| Compound | Space group | System | observed | Method | Remark | Result |
|---|---|---|---|---|---|---|
| ScMg6Zr | No. 123 | - | - | DFT-r2SCAN | - | volume scaling exponent of the magnetic moment 0.39; bulk modulus 50.1 GPa |
| NbON | No. 12 | - | NbON (P21/c): optical gap = 2.1 eV (at an unstated temperature, on a film) | DFT-HSE06 | - | calculated band gap Eg 2.7 eV |
| LaYCu2Bi4 | No. 99 | - | - | r2SCAN+rVV10 | - | closest Cu–Bi contact distance 2.73 angstrom; closest Y–Cu contact distance 3.19 angstrom; shortest Bi–Bi distance 3.20 angstrom; closest La–Bi contact distance 3.32 angstrom |
| Sr2CoWO6 | No. 225 | - | - | DFT-PBEsol | - | a 7.862 angstrom; calculated density 7.026 g/cc; average nearest-neighbor distance 2.103 angstrom; minimum distance from Sr to its nearest neighbors 2.780 angstrom; distance from Sr to its farthest first-shell neighbor 2.780 angstrom |
| Be2PN3 | No. 36 | N self-interstitial, in the growth that favours it most | - | r2SCAN with HSE06 band edges | - | E_form at the VBM (q = +4) 3.71 eV; E_form at the VBM (q = +3) 3.82 eV; E_form at the VBM (q = +2) 3.69 eV; E_form at the VBM (q = +1) 5.39 eV; E_form at the VBM (q = 0) 7.12 eV; E_form at the VBM (q = -1) 9.77 eV |
| Sc(NH3)Br3 | No. 2 | (101)-oriented surface, terminated by H over H and Br | - | r2SCAN+rVV10 | - | isotropic part of the surface stress tensor (positive for tension) 0.0 N/m |
| Sr3CaS4 | No. 65 | - | - | r2SCAN+rVV10 | without LO-TO splitting | highest phonon wavenumber at q = 0 (without LO–TO splitting) 267 cm⁻¹ |
| Ir2FeAl | No. 225 | - | - | DFT-r2SCAN | - | 400–700 nm absorption cross section per volume of a sphere in water in the small-particle limit 8.6 μm²/μm³; 700–1350 nm absorption cross section per volume of a sphere in water in the small-particle limit 4.4 μm²/μm³ |
| CdZn3Se4 | No. 115 | electrons | - | HSE06 + spin-orbit coupling | - | Seebeck coefficient at 900 K and a carrier concentration of 1e+18 cm⁻³ -382 uV/K; Seebeck coefficient at 900 K and a carrier concentration of 1e+19 cm⁻³ -195 uV/K; Seebeck coefficient at 900 K and a carrier concentration of 1e+20 cm⁻³ -66 uV/K |
| P(010) covered by SrNbO3(100) | - | - | - | r2SCAN+rVV10 with HSE06 band edges | this method failed a lab check: a barrier's change between two metals on one substrate | Ec − EF at the interface 0.11 eV; EF − Ev at the interface 0.29 eV |
| AgMg3GaTe5 | No. 4 | - | - | r2SCAN+rVV10 | - | average volume per atom 32 Å³/atom |
| Zn2SiO4 phase II | - | vacancy on the Si sublattice | - | r2SCAN with HSE06 band edges | - | emission FWHM at room temperature for electron capture in charge state +1 0.68 eV |
| Ca2Zn3Sn6 | No. 63 | - | - | DFT-r2SCAN | metallic, and in good metals electrons carry most of the heat | bulk/shear modulus ratio 1.98; P-wave velocity VP 3.76 km s⁻¹; transverse wave speed cT 2.07 km s⁻¹; vm 2.31 km s⁻¹; θ_Debye 236 K; minimum lattice thermal conductivity 0.52 W/m·K |
| NaY(PO4)F | No. 12 | H in an interstitial position | - | r2SCAN with HSE06 band edges | - | (+1/-1) level relative to the valence band maximum 4.74 eV; (+1/-1) level's depth below the conduction band minimum 2.78 eV |
| GaAlSb2 | P21/m | - | - | DFT-HSE06 | doubtful | average electron effective mass 0.20 m₀ |
| P-3m1 HfS2(0001) on R-3m Bi2Te2S(0001) | - | - | - | r2SCAN+rVV10 with HSE06 band edges | - | valence band discontinuity ΔEv (positive if higher in HfS2) -1.45 eV |
| Hf2Co3Ni4 | No. 69 | - | - | DFT-r2SCAN | - | Ni NQCC (absolute value) 9.40 MHz; max. NQR freq. (Ni) 4.91 MHz |
| La2Pd6Si | No. 71 | - | - | DFT-r2SCAN | elastically unstable | calculated density 9.25 g/cc |
| L21 Fe2TiGa | - | - | - | DFT-r2SCAN | - | plasma frequency 4.21 eV; Fermi velocity vF (rms) 2.41 ×10⁵ m/s; product of resistivity and mean free path 9.06 ×10⁻¹⁶ Ω m²; spin polarisation of the current 53 % |
| Al(NO3)3·6H2O | No. 15 | - | - | r2SCAN+rVV10 | - | energy above hull (E_hull) 0.0 meV atom⁻¹; cohesive energy per atom 3.89 eV/atom; calculated density 1.92 g/cc |
| Y3IrO6 | R-3 | holes | - | r2SCAN + spin-orbit coupling | The holes are so heavy that they may hop rather than move in bands, which the calculation assumes | maximum power factor per unit relaxation time (PF/τ) at room temperature 0.36 ×10¹⁰ W/(m K² s); maximum power factor per unit relaxation time (PF/τ) at 600 K 0.18 ×10¹⁰ W/(m K² s); maximum power factor per unit relaxation time (PF/τ) at 900 K 0.13 ×10¹⁰ W/(m K² s) |
| Li4Mn3HfS8 | R-3m | - | - | DFT-r2SCAN | - | Fermi-level density of states 0.32 per eV per atom |
| Sb16Se21S3 | P-1 | S vacancy, site 2i at 0.12 0.81 0.3 | - | r2SCAN+rVV10 with HSE06 band edges | further charges may be stable | (+2/0) level relative to the valence band maximum 0.77 eV; (+2/0) level's depth below the conduction band minimum 0.71 eV |
| SrCuGaN | P4/nmm | - | - | DFT-HSE06 | doubtful: it includes the strain energy of another functional's geometry | ΔEf -0.4 eV/atom |